DFT results

P63/mmc Cr2AlC(0001) on C2/m In2Si2O7(110)
functional: r²SCAN+rVV10 with HSE06 band edges
remark: this method failed a lab check: a barrier's change between two metals on one substrate
n-SBH: 0.47 eV
p-SBH: 4.31 eV

monoclinic RbBiGeS4 in P21/c
functional: BEEF-vdW
atomic volume: 29.9 Å^3/atom
measured: volume 27.41 Å³/atom (153 K, diffraction)

orthorhombic Au2BiP2 in Cmcm
functional: DFT-r2SCAN
density: 10.4 g/cm^3

monoclinic GeIr2O6 in C2/m
functional: DFT-HSE06
theoretical direct gap Eg^dir: 1.70 eV

tetragonal Hf4PtAl in I422
functional: DFT-r2SCAN
absorption cross section per unit volume of a small sphere in water from 400 to 700 nm: 18 μm²/μm³
absorption cross section per unit volume of a small sphere in water from 700 to 1350 nm: 4.2 μm²/μm³

orpiment (As2S3), hole carriers
functional: r²SCAN+SOC
thermopower at 600 K for a doping level of 1e+18 cm⁻³: 660 μV K⁻¹
thermopower at 600 K for a doping level of 1e+19 cm⁻³: 462 μV K⁻¹
thermopower at 600 K for a doping level of 1e+20 cm⁻³: 267 μV K⁻¹
thermopower at 600 K for a doping level of 1e+21 cm⁻³: 101 μV K⁻¹

tetragonal FrNa2NbO4 in I-42m
functional: DFT-r2SCAN
main component Vzz of the EFG tensor at Fr: -5.86 ×10²¹ V/m²
Fr-site field-gradient asymmetry parameter: 0.00
main component Vzz of the EFG tensor at Na: 1.57 ×10²¹ V/m²
Na-site field-gradient asymmetry parameter: 0.00
size of the Na NMR quadrupolar coupling CQ: 3.96 MHz
highest ν_NQR(Na): 1.98 MHz

tetragonal SrIrSn2Ge in I4mm
functional: DFT-r2SCAN
remark: metallic, and in good metals electrons carry most of the heat
Pugh ratio (K/G): 2.34
longitudinal sound velocity: 3.84 km/s
vt: 2.01 km/s
average speed of sound: 2.24 km/s
Debye temp.: 232 K
glass limit of κ_lat: 0.53 W/(m K)

monoclinic CoMn2O6 in C2/m
functional: r²SCAN+U+rVV10
single-crystal elastic constant C46: 59.7 GPa

monolayer MoSi2N4 in contact with PdTe2
functional: r²SCAN+rVV10
rigid work of separation: 0.275 J m-2
equilibrium interlayer distance deq: 3.524 Å
WF of the contact: 4.798 eV
E_vac(with sheet) − E_vac(without sheet): -0.212 eV

rhombohedral KNaBeGeBr6 in R3
functional: DFT-PBEsol
heat of formation: -1.24 eV/atom

MnWO4 in P2/c, at 600 K
functional: r²SCAN+U
lattice component of thermal conductivity (κl): 2.9 W/(m K)
lattice thermal conductivity κ_pure of isotopically pure material: 2.9 W/(m K)
lattice thermal conductivity including grain-boundary scattering (100 nm grains): 2.5 W/(m K)
thermal diffusivity α (lattice only): 0.89 mm²/s
isochoric volumetric heat capacity: 3.28 MJ/(m³ K)
mode-heat-capacity-weighted average anharmonic linewidth as a percentage of frequency: 4.2

2H-MoS2 in P63/mmc, interstitial N
functional: DFT-HSE06
ZPL position for hole capture by a center of charge -1: 0.75 eV
reorganisation energy λ for hole capture by a centre of charge -1: 0.09 eV
average phonon energy for hole capture in charge state -1: 32 meV
lower limit on the Huang–Rhys factor for hole capture by a center of charge -1: 2.7
classical barrier for nonradiative hole capture in charge state -1: 1.25 eV
photoluminescence peak energy for radiative recombination of a valence-band hole with the defect in charge state -1: 0.66 eV

monoclinic Gd2Si2O7 in C2/m, at a temperature of 300 K
functional: DFT-r2SCAN
a-axis lattice thermal conductivity: 8.3 W/(m K)
lattice thermal conductivity κl in the b direction: 4.3 W/(m K)
κL along c: 6.1 W/(m K)

Cr3MnSe8 in R-3m
functional: r²SCAN+rVV10
a-axis length: 6.997 Å
c-axis length: 17.83 Å
density: 5.553 g/cm^3
average nearest-neighbor distance: 2.480 Å

monoclinic Ba2Cu3VS6 in C2/c
functional: DFT-r2SCAN
average net Bader charge per Ba atom: 1.55 e
average net Bader charge per Cu atom: 0.47 e
average net Bader charge per V atom: 1.51 e
average net Bader charge per S atom: -1.00 e

tetragonal Zr2SiAsS2 in P-4m2
functional: DFT-r2SCAN
wavelength of the reflectance dip: 660 nm
reflectance at the dip minimum: 39 %

Al3MoRu2 in P4/mmm
functional: DFT-PBEsol
bulk modulus: 204 GPa

YCo2H6 in P6/mmm
functional: DFT-r2SCAN
heat of formation: -0.31 eV/atom

tetragonal CeB4 in P4/mbm
functional: r²SCAN0
magnetic moment: 0.20 μ_B/atom

rhombohedral Y7CoI12 in R-3
functional: r²SCAN+rVV10
electron effective mass in the ab plane: 4.6 m₀
electron effective mass along c: 1.6 m₀

monoclinic AgCrP2S6 in P2/c, Cd-for-Ag substitution, site fraction 1/4
functional: PET-OMat-S (machine-learned potential)
remark: not the ground state; doubtful: it includes the strain energy of another functional's geometry
ΔE_sub: -0.84 eV

amorphous Se-Ge (7 at.% Ge, balance Se)
functional: r²SCAN+rVV10
remark: a learned potential made the glass
density: 4.18 g/cm^3

tetragonal Co4Ni15Ga in P4/mmm
functional: DFT-r2SCAN
μ0M: 0.98 T
electron spin polarisation at εF: -69 %